B-niobium pentoxide, vanadium substituting for Nb, 8.33% V by HSE06 => unit cell dimension a 12.66 angstrom, unit-cell parameter b 4.872 angstrom, c 5.571 angstrom, mean dopant–neighbour distance over the 6 closest atoms 1.926 angstrom, relative change in mean atomic volume -1.061 %
sodium tantalate (Pnma, #62), at 3 GPa by PBEsol => unit cell dimension a 5.110 angstrom, unit-cell parameter b 10.38 angstrom, c 4.659 angstrom, ρ 6.768 g cm⁻³, avg. NN distance r$_{NN}$ 1.991 angstrom; vs observed: NaTaO3 (Pnma) at ambient pressure: density = 7.127 g/cm³ (single crystal); NaTaO3 (perovskite, slightly distorted cubic, Pnma): a = 3.88 Å (298 K, pseudocubic cell, on the paper's own axes)
BaSr2AlO4F (I4/mcm), -1.6% biaxial strain in the (110) plane by HSE06 => unit cell dimension a 6.887 angstrom, c 11.02 angstrom, ρ 5.372 g cm⁻³, avg. NN distance r$_{NN}$ 2.121 angstrom, minimum distance from F to its nearest neighbors 2.533 angstrom, longest F–neighbour distance in the first coordination sphere 3.127 angstrom
LaTeO4F (C2/m) by HSE06 => unit cell dimension a 9.861 angstrom, unit-cell parameter b 7.670 angstrom, c 7.267 angstrom, ρ 4.414 g cm⁻³, avg. NN distance r$_{NN}$ 1.954 angstrom, angle between the a and c axes of the conventional cell 106.9 deg
nitrogen (P4$_2$/mnm, #136) by HSE06+D3 (remark: doubtful: two programs disagree under rev-vdW-DF2) => unit cell dimension a 3.981 angstrom, c 5.306 angstrom
Th3P4-type La$_3$Se$_4$ by MS2 => unit cell dimension a 9.023 angstrom; vs observed: a = 9.06 Å (diffraction)
PdAuCuIn (F222) by PBEsol => unit cell dimension a 5.689 angstrom, unit-cell parameter b 5.665 angstrom, c 7.779 angstrom, ρ 12.76 g cm⁻³, avg. NN distance r$_{NN}$ 2.795 angstrom, mean bond length at the Pd site for 12-fold coordination 2.809 angstrom
MgIn2Ga9 (P4/mmm) by PBEsol => unit cell dimension a 4.101 angstrom, c 13.64 angstrom
hexagonal tantalum disilicide, -0.75% biaxial strain in the (0001) plane by r2SCAN => unit cell dimension a 4.747 angstrom, c 6.573 angstrom, ρ 9.209 g cm⁻³, avg. NN distance r$_{NN}$ 2.567 angstrom, minimum distance from Ta to its nearest neighbors 2.603 angstrom, longest Ta–neighbour distance in the first coordination sphere 2.808 angstrom; vs observed: unstrained TaSi2 (CrSi2 type, P6222): a = 4.773, c = 6.552 Å; unstrained TaSi2 (P6222): density = 9.1 g/cm³ (ceramic, 298 K)
Fr2KCdF6 (I4/m) by r2SCAN => unit cell dimension a 6.629 angstrom, c 9.378 angstrom
Ni$_5$Pt$_4$Fe$_4$ (P$\bar{1}$, #2), Co substituting for Ni (next to 4 Fe and 8 Ni), 1 in 10 by PBEsol => unit cell dimension a 3.671 angstrom, unit-cell parameter b 6.859 angstrom, c 6.860 angstrom, mean dopant–neighbour distance over the 12 closest atoms 2.502 angstrom, relative change in mean atomic volume -0.070 %
ordered ZnSn$_{0.5}$Si$_{0.5}$N$_2$ (I$\bar{4}$, #82) by r2SCAN => unit cell dimension a 4.589 angstrom, c 8.936 angstrom, ρ 5.888 g cm⁻³, avg. NN distance r$_{NN}$ 1.867 angstrom, minimum distance from Si to its nearest neighbors 1.756 angstrom, longest Si–neighbour distance in the first coordination sphere 1.756 angstrom
C14 zirconium dialuminide by optB88-vdW => unit cell dimension a 5.287 angstrom, c 8.765 angstrom; vs observed: a = 5.282, c = 8.748 Å (Zn2Mg type)
ordered Cd$_{0.75}$Zn$_{0.25}$Se$_{0.75}$Te$_{0.25}$ (Pm, #6) by HSE06 => unit cell dimension a 7.092 angstrom, unit-cell parameter b 4.348 angstrom, c 7.515 angstrom, ρ 5.497 g cm⁻³, avg. NN distance r$_{NN}$ 2.590 angstrom, angle between the a and c axes of the conventional cell 90.28 deg
LaScGa6 (P4/mmm) by r2SCAN => unit cell dimension a 4.283 angstrom, c 8.507 angstrom
Zn$_6$AuPdIr$_4$ (I4/mmm, #139), +2% uniaxial strain along [001] by r2SCAN => unit cell dimension a 4.276 angstrom, c 18.31 angstrom, ρ 14.53 g cm⁻³, avg. NN distance r$_{NN}$ 2.603 angstrom, minimum distance from Au to its nearest neighbors 2.685 angstrom, longest Au–neighbour distance in the first coordination sphere 3.067 angstrom